DFT results

Br6 Li3 Y1 (space group C2/c) by r2SCAN+rVV10 → E_form -1.89 eV per atom
O4 Po1 Pt1 (space group P2_1/c) by r2SCAN+rVV10 → V/N 12.0 Å³/atom
rock salt BaSe, -2% uniaxial strain along [111] by PET-OMat-S (machine-learned potential) → V/N 37.1 Å³/atom; vs measured: unstrained BaSe (Fm-3m): volume 35.94 Å³/atom (diffraction)
Be1 F4 K1 Li1 (space group P6_3) by HSE06 → calculated band gap Eg 9.29 eV
MnFe2O4 (space group I-4) by r2SCAN+U → net magnetic moment μ 0.71 μB per atom; vs measured: MnFe2O4 (spinel, Fd-3m): saturation moment per atom 0.714 μB (0 K)
Lu (space group P63/mmc), at 0.5 GPa by PET-OMAD-S (machine-learned potential) (remark: without LO-TO splitting) → highest phonon wavenumber at q = 0 (without LO–TO splitting) 114 cm^-1
F15 Mn4 (space group P1) by r2SCAN+U → calculated min. direct gap 0.42 eV
Fe2 Rb1 S3 (space group Cmcm) by r²SCAN → E_form -0.93 eV per atom
AlB2-type YB2 (space group P6/mmm), +2% uniaxial strain along [11-20], other dimensions held by LDA (remark: without LO-TO splitting) → highest phonon wavenumber at q = 0 (without LO–TO splitting) 639 cm^-1
Cu1 P1 Sc2 Te2 (space group R3m) by r2SCAN+rVV10 → calculated band gap Eg 0.00 eV
Sb2 Se3 (space group Pnma), isolated sheet, 3 layers by PET-OMAD-S+D3(BJ) (machine-learned potential) → cleavage energy Ecl 0.85 J m-2
CuCoMnF6 (space group P1) by r2SCAN+U → largest atom-resolved magnetic moment 4.20 μB, magnetic polarization J 0.43 T, E(lowest non-FM order) − E(FM) -44 meV per magnetic atom
AlGaNAs (space group Pmm2) by PW91 → calculated band gap Eg 0.00 eV
Au2 Ba3 (space group P4/mbm) by PBEsol → ω_log 5.9 meV, λ × mean-squared phonon energy 12 meV²
Ag1 Au1 Pd2 Sn1 (space group P3m1) by PBEsol → E_form -0.19 eV per atom
Gd2 In1 Ru2 (space group Immm) by r²SCAN → bulk modulus B 103 GPa